Computed values

r2SCAN meta-GGA gives La3Ti4O12 (space group Amm2) a net spin moment of 0.00 μ_B/atom.
a learned potential, harmonic, on a structure that the potential relaxed and DFT didn't gives ZnBe4S5 (space group Imm2, orthorhombic) a wavenumber of the lowest-lying q = 0 optical phonon computed with an ML potential (negative for an unstable mode) of 105 1/cm, an ω_max(Γ) (MLIP, no LO-TO splitting) of 629 1/cm, a minimum phonon frequency over cell-doubling q-points with a machine-learned interatomic potential (negative values denote imaginary frequencies) of 63 1/cm, an imaginary soft-mode frequency from an ML potential (most negative value, 0 if none) of 0 1/cm, a maximum phonon frequency (machine-learning potential) of 674 1/cm and a MLIP-predicted mean phonon wavenumber of 372 1/cm.
HSE06 hybrid DFT gives K3ScBr6 (space group P21/c, monoclinic) a theoretical VBM–CBM gap of 4.81 eV.
WC gives CsCl-type AuZn a V/N of 15.5 A^3/atom. Measurements on it find a volume of 15.48 Å³/atom (diffraction).